orthorhombic Ta₁₈W₁₂TlIn₅ intermetallic [Pmm2, No. 25] | r2SCAN (remark: with most of the surface rearranged) | elongation ratio of the Wulff shape: 1 | flatness of the equilibrium crystal habit: 12.88 | fractional area of the dominant set of symmetry-equivalent faces on the Wulff polyhedron: 87 % | weighted surface energy of the Wulff shape: 0.46 J/m²
trigonal Zn₆Ga₈Al intermetallic [P3̄1m, No. 162] | r2SCAN | mean atomic volume: 18 Å3/atom
orthorhombic silver bismuth zinc oxide (AgBiZnO₄) [Imma, No. 74], valence-band holes | r2SCAN + SOC (remark: The undoped crystal's own electrons and holes change the coefficient by 10 μV/K or more up to 10²¹ per cm³ at 300 K, up to 10²¹ at 600 K and up to 10²¹ at 900 K, and the second set's often at heavier doping and lower temperature too. Those values, of which some even have their sign reversed, hang on the overlap, and on giving electrons and holes the same relaxation time. r2SCAN can close a real gap. HSE06 gives these bands a gap of 0.37 eV; The holes are so heavy that they may hop rather than move in bands, which the calculation assumes) | Seebeck coefficient at 900 K and a carrier concentration of 1e+18 cm⁻³: -69 uV/K | Seebeck coefficient at 900 K and a carrier concentration of 1e+19 cm⁻³: -69 uV/K | Seebeck coefficient at 900 K and a carrier concentration of 1e+20 cm⁻³: -67 uV/K | Seebeck coefficient at 900 K and a carrier concentration of 1e+21 cm⁻³: -32 uV/K
tetragonal CrInAsO₆ [P4₂nm, No. 102] | r2SCAN+U | chromium site moment: 1.83 μB
orthorhombic lead mercury sulfide (PbHgS) [Cmme, No. 67] | r2SCAN+rVV10 | spectral bandwidth of optical hyperbolicity: 0.00 eV | chroma in the L*a*b* color space: 5 | lightness L*: 70 | a* (CIE 1976 L*a*b*): 4 | b* value: -3 | plasma energy (minimum over polarisation directions): 2.35 eV
monoclinic Sr₂PdCu₂ intermetallic [C2/m, No. 12] | r2SCAN | hyperbolic window width: 0.00 eV | mean interband ε″ (800–2500 nm): 25
tetragonal indium aluminum antimonide (InAlSb₂) [P4̄m2, No. 115] | r2SCAN+rVV10 | minimum Al–Sb interatomic distance: 2.68 Å | minimum In–Sb interatomic distance: 2.81 Å
tetragonal Sc₃MgIn₄ intermetallic [I4/mmm, No. 139], (101) face, top layer a half-occupied layer of Mg, then In | r2SCAN | surface energy σ: 1.1 J/m²
cubic InSbO₄ [F4̄3m, No. 216] | HSE06+BSE | ground-state direct-exciton binding energy: 1.289 eV
tetragonal niobium gallium silicide (Nb₅GaSi₂) [I4/mcm, No. 140] | r2SCAN | unscreened Drude plasma frequency ħω_p: 2.70 eV | minimum unscreened ħω_p over polarizations: 2.61 eV | lowest plasmon energy: 19.64 eV | solar absorptivity of the opaque material: 44 % | fraction of daylight transmitted by a 10-nm-thick film: 22 % | hyperbolic window width: 0.00 eV
orthorhombic C₄H₁₂CdI₂N₄S₄ [Fdd2, No. 43] | rVV10 | formation energy per atom: -0.3 eV per atom
Tl2Te3 [C2/c] | r2SCAN+rVV10 | 46 component of the elastic stiffness tensor in Voigt notation: 2.3 GPa
cubic AuCu intermetallic [Pm3̄m, No. 221], (110) face, 4.3 Å thick | r2SCAN+SOC (remark: doubtful) | density of electronic states g(E) within roughly 0.2 eV on either side of the Fermi level: 0.368 states/eV per atom
HfAu2Zn [P4/mmm] | PBEsol (remark: doubtful) | c-axis Drude plasma frequency: 5.382 eV
monoclinic platinum chromium oxide (PtCr₂O₈) [C2/m, No. 12] | r2SCAN + SOC (remark: The undoped crystal's own electrons and holes change the coefficient by 10 μV/K or more up to 10¹⁹ per cm³ at 900 K, and the second set's often at heavier doping and lower temperature too. Those values, of which some even have their sign reversed, hang on the gap, and on giving electrons and holes the same relaxation time. r2SCAN usually makes a gap too narrow. HSE06 gives these bands a gap of 2.12 eV) | intrinsic σ/τ along the most conductive axis at 600 K: 0.0019 ×10¹⁸ per Ω m s | intrinsic σ/τ along the most conductive axis at 900 K: 0.076 ×10¹⁸ per Ω m s | undoped conductivity-to-relaxation-time ratio in the second most conductive principal direction at 600 K: 0.00072 ×10¹⁸ per Ω m s | undoped conductivity-to-relaxation-time ratio in the second most conductive principal direction at 900 K: 0.027 ×10¹⁸ per Ω m s | undoped electrical conductivity over relaxation time along the third principal axis at 600 K: 0.00034 ×10¹⁸ per Ω m s | undoped electrical conductivity over relaxation time along the third principal axis at 900 K: 0.011 ×10¹⁸ per Ω m s
Cs5CuBi2 [R-3m], neutral Bi vacancy, 32-atom cell, from the pure elements | r2SCAN | formation energy: 3.4 eV
Ta14Ni [P42/mnm] | r2SCAN | formation energy per atom: 0.0 eV per atom
orthorhombic cesium platinum uranium selenide (Cs₂Pt₃USe₆) [Fmmm, No. 69] | HSE06 | calculated min. direct gap: 1.82 eV
orthorhombic Ga₂BAs₂Sb [Imm2, No. 44], (100) face, 3.9 Å thick | HSE06 | surface energy σ: 0.6 J/m²
tetragonal Ni₂InAuSn₂ intermetallic [P4̄m2, No. 115], in the unit cell of Cu₂InAuSn₂ | HISS | lowest optical phonon frequency at Γ (imaginary shown as negative): 57.01 1/cm
Fe3In2S2 [R-3m] | r2SCAN | bulk modulus K: 58 GPa
monoclinic calcium cobalt tungsten oxide (Ca₂CoWO₆) [P2₁/c, No. 14], calculated at 600 K | r2SCAN+U | a-axis κ_ph within one 100 nm crystallite: 2.3 W m⁻¹ K⁻¹ | phonon thermal conductivity in the b direction inside one 100 nm grain: 2.2 W m⁻¹ K⁻¹ | c-axis lattice thermal conductivity of a single 100 nm grain: 2.3 W m⁻¹ K⁻¹
tetragonal Au₃InSn₂ intermetallic [I4/mmm, No. 139] | r2SCAN | real permittivity ε′ at 633 nm: -33 | imaginary dielectric function ε_2(633 nm): 22
hexagonal YMg₁₄Mn intermetallic [P6̄m2, No. 187] | r2SCAN | magnetization M: 0.3 μ_B/atom
Cu₃Al (100)/aluminum antimonide (111)B interface | r2SCAN+rVV10 | minimum interfacial distance: 2.46 Å | dipole potential step across the interface: -0.22 eV
orthorhombic SiSe [Cmc2₁, No. 36] | r2SCAN+rVV10 | formation energy per atom: -0.3 eV per atom
orthorhombic rubidium sodium arsenide (RbNa₂As) [Pmmn, No. 59] | PBEsol | density: 2.748 g/cm³ | avg. NN distance r_NN: 3.158 Å | unit-cell parameter a: 5.064 Å | unit cell dimension b: 6.728 Å | c: 7.320 Å | mean bond length at the As site for 6-fold coordination: 3.020 Å
cubic zirconium indium nitride (Zr₆In₂N) [Fm3̄m, No. 225], in the unit cell of Ti₆In₂N | HISS | density of electronic states g(E) within roughly 0.2 eV on either side of the Fermi level: 0.856 states/eV per atom
orthorhombic strontium lanthanum aluminum oxide (Sr₂LaAlO₅) [Fmmm, No. 69] | PBEsol ΔSCF, scaled to measurement | estimated lowest 4f→5d absorption energy of Ce³⁺: 2.65 eV
film of InGaAs₂ (100) [zincblende (110)] on cadmium tin phosphide (110) | HSE06 (remark: not checked against measurements) | valence-band edge of InGaAs₂ above that of CdSnP₂: 0.42 eV | conduction-band edge of InGaAs₂ above that of CdSnP₂: -0.19 eV
Hf2AgN [P63/mmc], (10-10) surface | r2SCAN | surface energy σ: 1.7 J/m²
triclinic bismuth zinc vanadium oxide (BiZn₂VO₆) [P1̄, No. 2] | r2SCAN | magnetization M: 0.0 μ_B/atom